Calculated properties

AsO6SrV in P-31c, trigonal, mobile holes (h⁺) / HSE06+SOC (remark: The holes are so heavy that they may hop rather than move in bands, which the calculation assumes) / thermoelectric power (TEP) at 300 K with doping of 1e+18 per cubic centimetre 785 uV/K / thermoelectric power (TEP) at 300 K with doping of 1e+19 per cubic centimetre 587 uV/K / thermoelectric power (TEP) at 300 K with doping of 1e+20 per cubic centimetre 390 uV/K / thermoelectric power (TEP) at 300 K with doping of 1e+21 per cubic centimetre 200 uV/K
RbHgRuBr6 in P312 / r2SCAN+rVV10 / electric field gradient (EFG) Vzz at rubidium nuclei -2.97 ×10²¹ V/m² / magnitude of the Rb quadrupole coupling constant 9.60 MHz / highest-frequency Rb NQR line 4.80 MHz
cubic perovskite TlMnCl3 in Pm-3m / vdW-DF-cx / a-axis lattice constant 4.942 angstrom; vs experimental value: a = 5.025 Å (X-ray powder photographs)
As3BiSe6 in P2_1/m, monoclinic / r2SCAN / CBM effective mass 0.24 m_0
O8PuRbS2 in P2/c, monoclinic / r2SCAN / absolute value of the spin moment μS at the Pu site (SOC included) 4.33 Bohr magnetons
PPt3Sr in P4mm, tetragonal / r2SCAN / ρλ along the worst axis 14.3 ×10⁻¹⁶ Ω m²
Cd4MnTe5 in I-4, tetragonal / HSE06 / theoretical smallest valence-to-conduction band separation at the same k-point 1.87 eV / theoretical electronic band gap Eg with SOC included 1.65 eV; vs experimental value: Cd0.8Mn0.2Te (alloy, F-43m): band gap 1.9 eV (0 K, band-edge photoluminescence)
Al2Mg3O12Si3 garnet / MS2 / shear modulus (isotropic average) 91.4 GPa / Young's modulus of a randomly oriented polycrystal 233 GPa / ν_iso 0.276 / second-order elastic constant C11 298 GPa / second-order elastic constant C12 112 GPa / second-order elastic constant C13 112 GPa; vs experimental value: shear modulus 89.6 GPa (pyrope), Poisson's ratio 0.27 (pyrope, 298 K), C11 295 GPa (pyrope, garnet, single crystal, 298 K), C12 111 GPa (pyrope, single crystal, 298 K, adiabatic)
BaAg4Ge in Cmcm / r2SCAN / DOS at EF 0.28 per eV per atom
Y7Pd3 in P63mc / r2SCAN / logarithmic volume derivative of the magnetic moment 0.37 / hydrostatic bulk modulus 57.6 GPa
AuPSi in R3m, rhombohedral, electron carriers / HSE06+SOC / maximum power factor per unit relaxation time (PF/τ) for Seebeck magnitudes ≥ 100 μV/K at 300 K 9.4 ×10¹⁰ W/(m K² s)
Sc3HfNi4 in I4/mmm / r2SCAN / unscreened intraband plasma energy 5.79 eV / minimum principal-axis bare plasma energy ħω_p,min 5.42 eV / lowest plasmon energy 13.59 eV / solar-weighted absorptance of an optically thick sample 42 % / visible light transmittance of a 10 nm film 44 % / hyperbolic window width 0.00 eV
FeNiSe4 in C2/m, monoclinic / r2SCAN+rVV10 / plasma frequency ωp 2.34 eV / √⟨v_F²⟩ 2.80 ×10⁵ m/s / bulk resistivity × electron mean free path 29.3 ×10⁻¹⁶ Ω m² / lowest plasma frequency ωp 1.38 eV / maximum plasma energy ħω_p 2.74 eV / best-axis ρλ 22.0 ×10⁻¹⁶ Ω m²
ordered W0.75Mo0.25Se2 in P-6m2, hexagonal / LDA / mean atomic volume 19.6 Å³/atom
RbTl2UBr6 in R3 / r2SCAN+U / splitting between the top valence band and the next same-spin band 0.00 eV / energy spacing ΔE between the α- and β-spin valence-band tops 1.87 eV
InSSeZr in R3m, rhombohedral / r2SCAN / plasma frequency ωp 3.49 eV / √⟨v_F²⟩ 4.63 ×10⁵ m/s / bulk resistivity × electron mean free path 20.6 ×10⁻¹⁶ Ω m² / lowest plasma frequency ωp 1.81 eV / maximum plasma energy ħω_p 4.07 eV / best-axis ρλ 15.2 ×10⁻¹⁶ Ω m²
Ge4SeS3 in P-1 / r2SCAN+rVV10 / linear pressure coefficient of Eg -49.6 meV/GPa / theoretical band gap volume deformation potential 1.29 eV / theoretical slope of the minimum direct gap vs. ln(V/V0) 1.29 eV / hydrostatic bulk modulus 26.0 GPa
CrO6RhTa in P4_2nm, tetragonal / r2SCAN+U / plasma frequency ωp 0.34 eV / √⟨v_F²⟩ 0.97 ×10⁵ m/s / bulk resistivity × electron mean free path 472 ×10⁻¹⁶ Ω m² / lowest plasma frequency ωp 0.29 eV / maximum plasma energy ħω_p 0.36 eV / best-axis ρλ 427 ×10⁻¹⁶ Ω m²
AsLa4PTe2 in P2/m, monoclinic / r2SCAN+rVV10 / N(EF) including spin-orbit coupling 0.44 per eV per atom
Fe3NiP8 in P2/m / r2SCAN / elastic stiffness constant C46 -0.5 GPa
AgCuFeF6 in C2/c / r2SCAN+U (remark: without LO-TO splitting) / highest phonon wavenumber at q = 0 (without LO–TO splitting) 532 cm^-1
La2O11Ti4 in C2/c, monoclinic, (10-1) surface plane, O-terminated, with O and La beneath, from the bulk band edges / HSE06 / surface electron affinity 3.01 eV
GaMg2N4P in Pmn2_1, orthorhombic, electron carriers / r2SCAN+SOC / thermoelectric power (TEP) at 900 K with doping of 1e+18 per cubic centimetre -499 uV/K / thermoelectric power (TEP) at 900 K with doping of 1e+19 per cubic centimetre -304 uV/K / thermoelectric power (TEP) at 900 K with doping of 1e+20 per cubic centimetre -131 uV/K
GaS5ScSr2 in Cmc2_1, orthorhombic, S vacancy, site 4a at 0 0.29 0.02 / r2SCAN with HSE06 band edges (remark: further charges may be stable) / zero-phonon line for hole capture in charge state +1 2.06 eV / avg. phonon energy (h⁺ capture at q = +1) 28 meV
strontium zincate (SrZnO2) in R-3m, rhombohedral, at 3 GPa / PBEsol / wavenumber of the lowest-lying optical phonon at the Brillouin zone centre (negative if imaginary) 118.1 cm^-1
Ba6NiPd2Au in R3 / r2SCAN / DOS at EF 0.65 per eV per atom
In3La3Y2 in Immm, orthorhombic / r2SCAN / avg. Bader charge (La) 1.11 e / avg. Bader charge (Y) 0.68 e / avg. Bader charge (In) -1.48 e
cubic BaTe(100) on top of tetragonal KAlF4(001) / r2SCAN+rVV10 with HSE06 band edges / VBM of BaTe relative to KAlF4 4.07 eV / CBM of BaTe relative to KAlF4 -3.59 eV
AgCl8Rb4Tl3 in R-3m, rhombohedral / r2SCAN+rVV10 / theoretical bandgap 3.81 eV
Br3CsKLi in Cmcm, orthorhombic / r2SCAN+rVV10 / E(VB) − E(VB−1) 0.00 eV
SnWO4 in P21/c / r2SCAN / centroid of the Sn-projected phonon DOS 108 cm^-1 / centroid of the W-projected phonon DOS 191 cm^-1 / centroid of the O-projected phonon DOS 439 cm^-1
Ti6RuTe2 in P-62m / r2SCAN / reflectance trough wavelength 520 nm / reflectance at the local minimum of the reflection spectrum 51 %